formula, source, conventional cell volume [Å³]
"K2CeP2O8 (I41/amd, 52 atoms per cell, diffraction)", experimental, 824.9
"Cs2AgLuCl6 (elpasolite (cubic K2NaAlF6 type), Fm-3m, 40 atoms per cell, powder X-ray diffraction)", experimental, 1200
"Ba4NbRu3O12 (12L hexagonal perovskite, R-3m, hexagonal axes, 60 atoms per cell, 300 K, hexagonal setting, powder XRD Rietveld)", experimental, 820.6
"CaO (Fm-3m, 8 atoms per cell)", experimental, 111.3
"CaNi2 (cubic Laves phase, Fd-3m, Z = 8, powder, X-ray diffraction)", experimental, 381.2
"TiCu (P4/mmm, Z = 1, diffraction)", experimental, 28.16
"K2CdAu4S4 (Ibam, Z = 4, diffraction)", experimental, 1083
"CuSb (NiAs type, P63/mmc, 4 atoms per cell, 298 K)", experimental, 67.49
"Na5LuW4O16 (I41/a, Z = 4, diffraction)", experimental, 1462
"Li2BH6N (R-3, hexagonal axes, Z = 18, 298 K, diffraction)", experimental, 1679
"Zr (α, P63/mmc, 2 atoms per cell)", experimental, 46.57
"CsTaN2 (Fd-3m, Z = 8, 293 K, powder X-ray diffraction)", experimental, 676.6